We ran r2SCAN with HSE06 band edges on the platinum self-interstitial in Li2PtI6O18 [P3] (chemical potentials set by the host's decomposition products) (remark: further charges may be stable) and found that its E_f(q = +2, EF = E_VBM) is 0.19 eV and its E_f(q = 0, EF = E_VBM) is 4.79 eV. When AlGaCuIr [Cmme] is calculated with DFT (r2SCAN), the bulk elastic modulus is 192 GPa. When Ni2CuFe3Ge2 [Fmmm] is calculated with hybrid DFT (HSE06) (remark: doubtful), the lowest zone-center optical phonon frequency (negative if imaginary) is 64.91 cm⁻¹. When La2C2Cl [C2/c] is calculated with DFT (r2SCAN), the unscreened plasma energy of the conduction electrons is 2.83 eV, the smallest principal value of unscreened ħω_p is 0.47 eV, the lowest-energy plasmon is 11.48 eV, the percentage of solar radiation absorbed by an opaque slab is 55 %, the luminous transmittance of a 10 nm thick film is 40 % and the hyperbolic window width is 0.63 eV. We ran hybrid DFT (HSE06) on ZnMg6CuO8 [P4/mmm] and found that its maximum absolute local magnetic moment on Cu (atomic-sphere integration) is 0.78 Bohr magnetons. When Mo3WTe4Se4 [P3m1] is calculated with r2SCAN+rVV10, the theoretical direct gap Eg,dir with spin-orbit coupling included is 0.18 eV. We ran DFT (r2SCAN) on K2BrF8 [C2/m] and found that its valence-band separation Ev1 − Ev2 within the VBM spin channel is 0.12 eV and its absolute energy difference between the majority- and minority-spin VBMs is 0.14 eV. We ran DFT-LDA on Br4ICl3 [Imm2] and found that its enthalpy of formation is -0.45 eV atom⁻¹. When HgIr2S4 [Fd-3m] (at 300 K) is calculated with DFT (r2SCAN), the lattice heat conductivity is 7.0 W/m-K, the phonon thermal conductivity of the isotopically pure crystal is 7.0 W/m-K, the lattice thermal conductivity including grain-boundary scattering (100 nm grains) is 3.9 W/m-K, the phononic thermal diffusivity is 3.7 mm²/s, the heat capacity at constant volume (Cv) is 1.90 MJ/(m³ K) and the anharmonic phonon linewidth as a percentage of phonon frequency (weighted by heat capacity) is 1.2. When the copper self-interstitial in ZrCu2Te3 [C2/m] (at the chemical potential limit most favorable to the defect) is calculated with r2SCAN+rVV10 with HSE06 band edges, the E_f(q = +1, EF = E_VBM) is 0.55 eV, the E_f(q = 0, EF = E_VBM) is 0.79 eV and the E_f(q = -1, EF = E_VBM) is 1.87 eV. We ran r2SCAN+rVV10 with HSE06 band edges on a gallium vacancy defect in AlGaSr2Se5 [Cmc21] (at the chemical potential limit most favorable to the defect) (remark: further charges may be stable) and found that its E_f(q = +3, EF = E_VBM) is 0.07 eV, its E_f(q = +1, EF = E_VBM) is 1.00 eV, its E_f(q = 0, EF = E_VBM) is 2.03 eV, its E_f(q = -1, EF = E_VBM) is 2.31 eV, its E_f(q = -2, EF = E_VBM) is 3.61 eV and its E_f(q = -3, EF = E_VBM) is 5.21 eV. When Sr4N2HI [R-3m] is calculated with optB88-vdW, the enthalpy of formation is -1.15 eV atom⁻¹. When GeSiB7As7 [Pmm2] is calculated with hybrid DFT (HSE06), the volume per atom is 14.4 Å3/atom. When FeCuPb2Sr2O6 [Pmc21] is calculated with r2SCAN+U, the valence-band separation Ev1 − Ev2 within the VBM spin channel is 0.59 eV. When ReB2-type WB2 [P63/mmc] is calculated with DFT (r2SCAN), the total magnetic moment per atom is 0.00 Bohr magnetons per atom. Experiment gives CrBaO4 (Pnma) a density of 4.49 g/cm³ (powder, pigment). We ran r2SCAN+U on CrBaO4 [Pnma] (non-spin-polarized) and found that its crystallographic density Dx is 4.55 g/cm3. When Ag2Mg5La [Immm] is calculated with DFT (r2SCAN), the ρλ along the worst axis is 17.3 ×10⁻¹⁶ Ω m². When LiBeSnPN4 [Pc] is calculated with hybrid DFT (HSE06), the theoretical E_gap is 3.62 eV. We ran HSE06+SOC on the Ge/Ge0.4375Si0.5625 heterojunction (substrate: Si0.3125Ge0.6875(001)) and found that its conduction-band edge of Ge0.4375Si0.5625 above that of Ge is -0.341 eV, its valence-band edge of Ge above that of Ge0.4375Si0.5625 is 0.479 eV, its theoretical band gap of Ge is 0.699 eV and its theoretical band gap of Ge0.4375Si0.5625 is 0.837 eV. Experimentally, InBi (P4/nmm) has a volume of 29.88 Å³/atom (diffraction). When InBi [P4/nmm] is calculated with DFT-LDA, the volume per atom is 28.6 Å3/atom. When Pt2Sc7Se2 [Imm2] is calculated with DFT (r2SCAN), the second-order elastic constant C44 is 34.8 GPa, the second-order elastic constant C55 is 50.4 GPa and the second-order elastic constant C66 is 60.2 GPa. When the (001) surface of Sr2CoF6 [P21/c] (ending in F over Sr2F2, from the bulk band edges) is calculated with hybrid DFT (HSE06), the surface ionization energy is 7.20 eV. When MnAg2KBr6 [P1] is calculated with r2SCAN+U+rVV10, the max. atomic-sphere spin moment ms is 4.53 Bohr magnetons. When YPt3Si2 [C2/m] is calculated with DFT (r2SCAN), the partial DOS of Y 4d states at EF per eV and Y atom is 0.57, the partial DOS of Pt 5d states at EF per eV and Pt atom is 0.37 and the partial DOS of Si 3p states at EF per eV and Si atom is 0.38.